DFT results

With r²SCAN, we obtain for Ta$_{2}$RhAl$_{3}$ (space group P6$_{3}$/mmc, #194) an energy above hull of 0.0 meV/atom, a cohesive energy of 5.98 eV/atom, a states at Fermi level of 0.56 per eV per atom, an unenhanced Sommerfeld coefficient of 7.98 mJ/(mol K²), a density of 9.93 g/cm³ and a formation energy with spin-orbit coupling of -0.629 eV/atom. Calculations on Ba$_{4}$PIBr$_{2}$ (space group P2/m, #10) with r2SCAN+rVV10 yield an energy above hull of 34 meV/atom, a cohesive energy of 3.90 eV/atom, a states at Fermi level of 0.41 per eV per atom, an unenhanced Sommerfeld coefficient of 7.68 mJ/(mol K²), a density of 4.83 g/cm³ and a formation energy with spin-orbit coupling of -1.786 eV/atom. With r²SCAN, we obtain for LaNi3Zn9 (space group C2/m) an energy above hull of 47 meV/atom, a cohesive energy of 2.66 eV/atom, a states at Fermi level of 0.46 per eV per atom, an unenhanced Sommerfeld coefficient of 14.0 mJ/(mol K²) and a density of 7.90 g/cm³. Calculations on Sr$_{3}$CaRh (space group Ima2, #46) with r²SCAN yield an energy above hull of 31 meV/atom, a cohesive energy of 2.76 eV/atom, a states at Fermi level of 0.58 per eV per atom, an unenhanced Sommerfeld coefficient of 6.85 mJ/(mol K²) and a density of 3.36 g/cm³. With r²SCAN, we obtain for MnAlGe (space group Amm2, #38) an energy above hull of 132 meV/atom, a cohesive energy of 3.65 eV/atom, a states at Fermi level of 0.26 per eV per atom, an unenhanced Sommerfeld coefficient of 1.83 mJ/(mol K²) and a density of 5.31 g/cm³. In experiments on MnAlGe (tetragonal, P4/nmm), the density is 5.65 g/cm³. With r²SCAN, we obtain for PdAg5Au6 (space group C2/m) an energy above hull of 18 meV/atom, a cohesive energy of 3.32 eV/atom, a states at Fermi level of 0.26 per eV per atom, an unenhanced Sommerfeld coefficient of 7.4 mJ/(mol K²), a density of 14.74 g/cm³ and a formation energy with spin-orbit coupling of -0.077 eV/atom. With PBEsol+DMFT, we obtain for YPd$_{2}$Si (space group P6$_{3}$/mmc, #194) an electronic heat capacity coefficient γ of 3.976 mJ/(mol K²). Calculations on SnNbS$_{2}$ (space group P6$_{3}$/mmc, #194) with r2SCAN, harmonic yield a ratio of the lowest phonon gap's upper edge to its lower (1 if there is no gap) by r2SCAN of 1.34, a zero-point energy by r2SCAN of 40.3 meV per atom and a vibrational entropy at 298 K by r2SCAN of 125.6 J/(mol K). Calculations on TaRu$_{3}$Ge$_{2}$ (space group P4/mmm, #123) with r²SCAN yield an energy above hull of 111 meV/atom, a cohesive energy of 6.05 eV/atom, a states at Fermi level of 0.49 per eV per atom, an unenhanced Sommerfeld coefficient of 6.90 mJ/(mol K²), a density of 12.19 g/cm³ and a formation energy with spin-orbit coupling of -0.280 eV/atom. Calculations on CsCuS4 (space group P212121) with r2SCAN+rVV10 yield a vibrational entropy (50 K) of 34.2 J/(mol K), a vibrational entropy (100 K) of 81.6 J/(mol K), a vibrational entropy (200 K) of 155.4 J/(mol K), a vibrational entropy (298 K) of 207.6 J/(mol K), a vibrational entropy (600 K) of 306.6 J/(mol K) and a vibrational entropy (1000 K) of 382.2 J/(mol K). Calculations on BaAgCuBr$_{5}$ (space group C2/c, #15) with r2SCAN+rVV10 yield an energy above hull of 65 meV/atom, a cohesive energy of 3.28 eV/atom, a states at Fermi level of 0.31 per eV per atom, an unenhanced Sommerfeld coefficient of 5.84 mJ/(mol K²) and a density of 4.89 g/cm³. With r²SCAN, we obtain for Sc$_{6}$In$_{2}$O (space group Fm$\bar{3}$m, #225) a lowest optical phonon at the zone centre (negative if imaginary) of 106.8 cm⁻¹, a mean linear thermal expansion coefficient at 300 K of 11.13 10⁻⁶/K, a mean Grüneisen parameter at 300 K of 1.377, a heat capacity at constant pressure at 300 K of 218.25 J/(mol K) and an entropy at 298.15 K of 287.19 J/(mol K). With r²SCAN, we obtain for CrPd$_{2}$Ag (space group P4/mmm, #123) an energy above hull of 41 meV/atom, a cohesive energy of 3.73 eV/atom, a states at Fermi level of 0.60 per eV per atom, an unenhanced Sommerfeld coefficient of 5.64 mJ/(mol K²) and a density of 10.03 g/cm³. Calculations on Ni$_{2}$CoS$_{4}$ (space group Imma, #74) with r²SCAN yield an energy above hull of 0.0 meV/atom, a cohesive energy of 4.22 eV/atom, a states at Fermi level of 0.44 per eV per atom, an unenhanced Sommerfeld coefficient of 7.21 mJ/(mol K²) and a density of 4.96 g/cm³. Calculations on Y$_{4}$Ir$_{3}$Cu (space group P4/mmm, #123) with r²SCAN yield an energy above hull of 32 meV/atom, a cohesive energy of 5.95 eV/atom, a states at Fermi level of 0.52 per eV per atom, an unenhanced Sommerfeld coefficient of 9.84 mJ/(mol K²), a density of 10.26 g/cm³ and a formation energy with spin-orbit coupling of -0.709 eV/atom. Calculations on CaRu2C2 (space group Fddd) with PBEsol+DMFT yield an electronic heat capacity coefficient γ of 2.250 mJ/(mol K²). Calculations on D019 YAl3 (space group P63/mmc) with r²SCAN yield an energy above hull of 0.0 meV/atom, a cohesive energy of 4.19 eV/atom, a states at Fermi level of 0.34 per eV per atom, an unenhanced Sommerfeld coefficient of 3.20 mJ/(mol K²) and a density of 3.59 g/cm³. When YAl3 (phase not stated) is measured, the density is 3.613 g/cm³ (X-ray density). With PBEsol+DMFT, we obtain for Y$_{3}$Fe$_{3}$Sn (space group Cmcm, #63) an electronic heat capacity coefficient γ of 39.424 mJ/(mol K²). With PBEsol+DMFT, we obtain for Pd$_{7}$Li (space group Fm$\bar{3}$m, #225) an electronic heat capacity coefficient γ of 36.240 mJ/(mol K²). Calculations on the (110) surface of Co2PtNi2 (space group I4/mmm) (5.5 Å film) with PBEsol+DMFT yield an electronic heat capacity coefficient γ of 156.10 mJ/(mol K²). With PBEsol+DMFT, we obtain for ScTaCoZn (space group P4mm, #99) an electronic heat capacity coefficient γ of 8.828 mJ/(mol K²). Calculations on Ag$_{6}$Au$_{5}$Bi (space group Cmmm, #65) with r²SCAN yield an energy above hull of 51 meV/atom, a cohesive energy of 3.07 eV/atom, a states at Fermi level of 0.28 per eV per atom, an unenhanced Sommerfeld coefficient of 8.0 mJ/(mol K²), a density of 13.86 g/cm³ and a formation energy with spin-orbit coupling of -0.005 eV/atom. Calculations on Nb$_{5}$Cr$_{4}$Ru (space group P4/mmm, #123) with r²SCAN yield an energy above hull of 142 meV/atom, a cohesive energy of 5.21 eV/atom, a states at Fermi level of 0.66 per eV per atom, an unenhanced Sommerfeld coefficient of 15.5 mJ/(mol K²) and a density of 8.54 g/cm³. With PET-OMat, by thermodynamic integration, we obtain for Zr$_{5}$Al$_{3}$ (space group I4/mcm, #140) a melting point by a universal potential of 1502 K, a heat of fusion by a universal potential of 135.2 kJ/mol and a change of volume on melting by a universal potential of 1.7 %. When Zr5Al3 (phase not stated) is measured, the melting point is 1395 °C (incongruent). With GGA-PBEsol, we obtain for zircon-type YPO$_{4}$ a mean linear thermal expansion coefficient at 300 K of 4.629 10⁻⁶/K, a thermal expansion coefficient across the c axis at 300 K of 4.349 10⁻⁶/K, a thermal expansion coefficient along the c axis at 300 K of 5.187 10⁻⁶/K, a mean Grüneisen parameter at 300 K of 0.847, a heat capacity at constant pressure at 300 K of 100.62 J/(mol K) and an entropy at 298.15 K of 93.60 J/(mol K). When it is measured, the linear thermal expansion coefficient is 5.7 10⁻⁶/K (zircon, 298 to 1273 K, dilatometer), the linear thermal expansion coefficient is 5.4 10⁻⁶/K (xenotime, high-temperature XRD), the linear thermal expansion coefficient is 5.9 10⁻⁶/K (zircon, along c, 293 to 793 K, high-temperature XRD), the heat capacity is 99.24 J/(mol K) (298.15 K, experimental value quoted from Gavrichev et al. 2010) and the standard entropy is 93.84 J/(mol K) (298.15 K, experimental value quoted from Gavrichev et al. 2010). With PBEsol+DMFT, we obtain for Ni$_{5}$PdGe$_{3}$ (space group Amm2, #38) an electronic heat capacity coefficient γ of 7.155 mJ/(mol K²). Calculations on NiPd2Sn4 (space group C2/m) with r²SCAN yield an energy above hull of 55 meV/atom, a cohesive energy of 3.99 eV/atom, a states at Fermi level of 0.40 per eV per atom, an unenhanced Sommerfeld coefficient of 6.65 mJ/(mol K²), a density of 8.76 g/cm³ and a formation energy with spin-orbit coupling of -0.289 eV/atom. Calculations on Y2Ni4AlSi3 (space group P-4m2) (-1.6% biaxial strain in the (001) plane) with PBEsol+DMFT yield an electronic heat capacity coefficient γ of 15.50 mJ/(mol K²). With r²SCAN, we obtain for Sc12Ni6Pt (space group Im-3) an energy above hull of 53 meV/atom, a cohesive energy of 4.74 eV/atom, a states at Fermi level of 0.89 per eV per atom, an unenhanced Sommerfeld coefficient of 40.1 mJ/(mol K²), a density of 5.13 g/cm³ and a formation energy with spin-orbit coupling of -0.424 eV/atom. With r²SCAN, we obtain for La$_{2}$YScS$_{4}$ (space group P2/m, #10) an energy above hull of 31 meV/atom, a cohesive energy of 5.76 eV/atom, a states at Fermi level of 0.46 per eV per atom, an unenhanced Sommerfeld coefficient of 8.72 mJ/(mol K²) and a density of 5.02 g/cm³. Calculations on Ba3Ta2O7 (space group I4/mmm) with r2SCAN, harmonic yield a ratio of the lowest phonon gap's upper edge to its lower (1 if there is no gap) by r2SCAN of 1.11, a zero-point energy by r2SCAN of 52.6 meV per atom and a vibrational entropy at 298 K by r2SCAN of 298 J/(mol K). With r2SCAN+rVV10, we obtain for C4H14O6P2Sn (space group P21/c) a vibrational entropy (50 K) of 43 J/(mol K), a vibrational entropy (100 K) of 122 J/(mol K), a vibrational entropy (200 K) of 256 J/(mol K), a vibrational entropy (298 K) of 359 J/(mol K), a vibrational entropy (600 K) of 613 J/(mol K) and a vibrational entropy (1000 K) of 859 J/(mol K).